Calculated properties

| Compound | Space group | System | Method | Result | experiment |
|---|---|---|---|---|---|
| FeTiTaO6 | P4_2nm | - | HSE06 | calculated lowest direct bandgap 3.48 eV | - |
| K2CuPdF6 | I4/mmm | - | r2SCAN | ΔE to next VB (same spin) 0.52 eV | - |
| Cs3AcO3 | Imma | - | r²SCAN+rVV10 | electron effective mass m* 0.44 m₀ | - |
| BaCu2GeS4 | I222 | - | r2SCAN | number of electrons in occupied 5p states per Ba atom 6.0; VBM-referenced center of mass of the occupied Ba 5p partial DOS -13.37 eV; number of electrons in occupied 3d states per Cu atom 9.8; VBM-referenced center of mass of the occupied Cu 3d partial DOS -2.09 eV; number of electrons in occupied 4s states per Ge atom 1.2; VBM-referenced center of mass of the occupied Ge 4s partial DOS -11.07 eV | - |
| TlYGeCl6 | P312 | - | r²SCAN+rVV10 | electron effective mass m* 1.70 m₀ | - |
| Ba2CePtO6 | Fm-3m | - | r2SCAN | linear pressure coefficient of Eg 20.2 meV/GPa; calculated band gap volume deformation potential -3.09 eV; calculated direct-gap volume deformation potential aV -3.09 eV; bulk modulus of elasticity 153 GPa | - |
| layered LiVO2 | R-3m | - | HSE06 | characteristic Debye temperature Θ 698 K | - |
| CrPtNi6 | Fmmm | - | r2SCAN | volume 11.6 A^3/atom | - |
| Pb2Bi2Te5 | P-3m1 | - | r²SCAN+rVV10 | ρ_calc 7.80 g/cm3; formation energy with respect to competing phases 3 meV atom⁻¹; cohesive energy (E_coh) 2.99 eV atom⁻¹ | Pb2Bi2Te5 (Pb2Bi2Se5 type, P-3m1): density 8.1 g/cm³ (film, from lattice parameters, electron diffraction) |
| Y2CH2 | P-3m1 | n-type carriers | HSE06 with spin–orbit coupling | Seebeck coefficient S at T = 300 K and doping concentration 1e+18 cm⁻³ -32 μV K⁻¹; Seebeck coefficient S at T = 300 K and doping concentration 1e+19 cm⁻³ -35 μV K⁻¹; Seebeck coefficient S at T = 300 K and doping concentration 1e+20 cm⁻³ -47 μV K⁻¹; Seebeck coefficient S at T = 300 K and doping concentration 1e+21 cm⁻³ -39 μV K⁻¹ | - |
| SnSSe | I2_12_12_1 | As atom occupying a Se lattice site, with 25% arsenic | HSE06 | calculated largest energy gap near the Fermi level 1.621 eV; calculated E_LUMO − E_HOMO 1.621 eV; total spin moment per cell 1 μ_B; largest single-site spin moment (m_max) 0.544 μ_B | SnSSe (alloy, P-3m1): band gap 1.59 eV (nanostructure, diffuse reflectance) |
| Ba2Ni2US5 | C2/m | - | r2SCAN | volume 22.7 A^3/atom | - |